## B1 lead(II) selenide
PBE+D3 results
elastic constant C33: 136 GPa
elastic constant C44: 16.9 GPa
elastic constant C66: 16.9 GPa
experiment: C44 15.9 GPa (300 K)

## CaZn₂ in Imma
r²SCAN0 results
elastic constant C33: 72.3 GPa
elastic constant C44: 21.4 GPa
elastic constant C66: 20.4 GPa

## W₂Ir₃Ru₃ in P3̄m1
HSE06 results
elastic constant C33: 777.4 GPa
elastic constant C44: 208.2 GPa
Poisson's ratio (Hill average): 0.243
longitudinal speed of sound in a polycrystal: 6.144 km/s
transverse speed of sound in a polycrystal: 3.581 km/s
elastic Debye temperature: 490.5 K